Task: estimate the HSE result for NiAs-type zirconium monotelluride.
Answer: volume per atom 24 Å3/atom
As measured, ZrTe (P63/mmc) has a volume of 22.49 Å³/atom (diffraction).